hafnium gallium germanide Hf$_4$GaGe$_7$ (space group No. 119); r²SCAN; absorptive part of the interband relative permittivity at 0.5 eV 45; absorptive part of the interband relative permittivity at 0.75 eV 42; absorptive part of the interband relative permittivity at 1 eV 39; absorptive part of the interband relative permittivity at 1.25 eV 36; absorptive part of the interband relative permittivity at 1.5 eV 33; absorptive part of the interband relative permittivity at 2 eV 28
B2 IrAl; r²SCAN; absorptive part of the interband relative permittivity at 3 eV 11; absorptive part of the interband relative permittivity at 5 eV 8.4
Mn4P6N12S (space group I-43m); r²SCAN; atomic volume 12.5 A^3/atom
Y2Rh3Zn (space group P63/mmc); r²SCAN; unscreened Drude ħω_p 3.35 eV; smallest eigenvalue of the unscreened plasma frequency tensor 3.29 eV; plasmonic figure of merit −ε′/ε″ at 633 nm 0.09; opaque-surface solar absorptance α$_{sol}$ 39 %; daylight transmittance of a 10 nm film 20 %; hyperbolic spectral bandwidth Δ(ħω) 0.00 eV
BiTa(P$_2$O$_7$)$_2$ (space group No. 14); r²SCAN; ΔE$_{hull}$ 23 meV/atom; cohesive energy (E$_{coh}$) 5.55 eV atom⁻¹; ρ$_{calc}$ 3.99 g/cm³; DFT+SOC formation energy -2.341 eV atom⁻¹
ordered Mg$_{0.5}$Zn$_{0.5}$O (space group No. 115), (100) surface plane, 11.3-Å-thick slab; HSE; computed electronic band gap 3.50 eV [observed: Mg0.5Zn0.5O (alloy, P63mc): band gap = 4.5 eV (film)]
magnesium iridium zinc germanide MgIr$_2$Zn$_3$Ge$_2$ (space group No. 156); r²SCAN; iridium 5d density of states at the Fermi energy per eV per iridium atom 0.25; zinc 3d density of states at the Fermi energy per eV per zinc atom 0.006; germanium 4s density of states at the Fermi energy per eV per germanium atom 0.035; germanium 4p density of states at the Fermi energy per eV per germanium atom 0.25
HfTiNb2Se2Te6 (space group P1); r2SCAN+D3(BJ); ΔH$_f$ -0.79 eV atom⁻¹
H$_4$Al$_2$Si$_2$O$_9$ (space group No. 1), 2D form, 1 ML; HSE06+D3; cleaving energy 0.52 J/m²
bismuth indate (space group No. 148); r2SCAN shifted to the HSE06 gap; zero-frequency electronic refractive index 2.31; electronic contribution to the dielectric constant 5.35; real refractive index (589 nm) 2.42; Δn(λ → ∞) 0.030; 589 nm birefringence 0.019; Abbe no. 15
Ga4Al4P5As3 (space group Pmm2); SevenNet-0 (machine-learned potential); atomic volume 21.8 A^3/atom
calcium yttrium iron oxide CaYFe$_2$O$_5$ (space group No. 123); HSE; ΔH$_f$ -2.40 eV atom⁻¹
SmYO$_2$(O$_2$) (space group No. 8); r²SCAN (remark: 4f levels left out); ΔE$_{hull}$ 6 meV/atom; ρ$_{calc}$ 6.29 g/cm³
barium tin arsenide BaSnAs$_2$ (space group No. 140); r2SCANh; atomic volume 28.6 A^3/atom
calcium aluminum cobalt oxide Ca$_2$AlCoO$_5$ (space group No. 1); r²SCAN (remark: not the ground state); magnetic moment 0.33 Bohr magnetons per atom
NbW$_3$Fe$_8$ intermetallic (space group No. 156); r²SCAN; Fe spin moment magnitude (with SOC) 2.63 Bohr magnetons; net μ$_{spin}$ (SOC) 20.49 μB per formula unit
gold tin germanide Au$_3$Sn$_2$Ge (space group No. 36); r²SCAN; density of states at the Fermi energy including spin-orbit interaction 0.41 per eV per atom
CsLiInBr3 (space group P21/m); r2SCAN+rVV10; ΔH$_f$ -1.46 eV atom⁻¹
ordered Zr$_{1.5}$Ti$_{1.5}$Ir (space group No. 155); HSE; computed electronic band gap 0.00 eV
cesium nickel cobalt fluoride Cs$_2$NiCo$_3$F$_{12}$ (space group No. 12); r2SCAN+U shifted to the HSE06 gap; refractive index along the b axis at 589 nm 1.67; n(589 nm) at 17° from the a axis 1.69; n at 589 nm along the indicatrix axis 52° from the crystallographic c axis 1.86
monoclinic As$_2$Te$_3$(001)/hexagonal MoTe$_2$(0001); r2SCAN+rVV10; work of separation (WoS) 0.29 J/m²; minimum interfacial distance 3.42 angstrom; interfacial dipole 0.13 eV
C$_{18}$H$_{38}$FeN$_{14}$Ni (space group No. 2); r2SCAN+rVV10; ΔE$_{hull}$ 139 meV/atom; cohesive energy (E$_{coh}$) 4.35 eV atom⁻¹; ρ$_{calc}$ 1.59 g/cm³
Hf4S5Te3 (space group P3m1); r2SCAN+rVV10; electronic density of states near the Fermi level (within about 0.4 eV) 0.235 states/eV per atom
C$_{12}$H$_{16}$Cl$_4$N$_2$O$_6$Pd (space group No. 2); r2SCAN+rVV10; computed electronic band gap 1.93 eV
HfTi$_2$ intermetallic (space group No. 189); r²SCAN; unscreened Drude ħω_p 2.86 eV; smallest eigenvalue of the unscreened plasma frequency tensor 2.76 eV; lowest bulk plasmon energy 9.58 eV; opaque-surface solar absorptance α$_{sol}$ 40 %; daylight transmittance of a 10 nm film 17 %; hyperbolic spectral bandwidth Δ(ħω) 0.00 eV
La2BiF11 (space group Ibam); r²SCAN; a-axis hole mass m$_h$,a 6.5 m0; hole mass along the b-axis 15 m0
cesium dysprosium cadmium telluride CsDyCdTe$_3$ (space group No. 63); r2SCAN and r2SCAN+rVV10; static relative permittivity 11.8
Cs$_2$Cr(NO$_3$)$_5$ (space group No. 154); r2SCAN+U; atomic volume 15.6 A^3/atom [observed: volume = 15.23 Å³/atom (diffraction)]
Cu2SiSe3 (space group Cmc21), at 600 K; r²SCAN; cubic force at classical thermal amplitudes (% of harmonic) 30; four-phonon percentage of the total scattering rate of heat-carrying phonons 23; percentage contribution of tunneling to thermal conductivity 8
barium chromium nitride Ba$_5$CrN$_5$ (space group No. 12), point defect Va$_{\mathrm{N}}^{×}$, Wyckoff 4i, x = 0.35, y = 0, z = 0.31, nitrogen-rich growth; r2SCAN+rVV10; total magnetic moment change ΔM 3 Bohr magnetons
tantalum chromium tungsten carbide Ta$_3$CrW$_2$C$_3$ (space group No. 156); GGA-PBEsol; elastic tensor component C$_{33}$ 507.4 GPa; elastic tensor component C$_{44}$ 137.6 GPa; isotropic Poisson ratio (VRH) 0.272; longitudinal wave speed c$_L$ in a polycrystal 5.774 km/s; S-wave velocity of the polycrystalline material 3.230 km/s; Debye temperature Θ$_D$ from the average sound velocity 461.2 K
ordered CoIn$_{0.5}$Ga$_{0.5}$ (space group No. 123); r²SCAN; 4s-projected electron count per Ga site in the occupied bands 1.1; occupied Ga 4s band center relative to the Fermi level -7.52 eV; 4p-projected electron count per Ga site in the occupied bands 2.4; occupied Ga 4p band center relative to the Fermi level -4.30 eV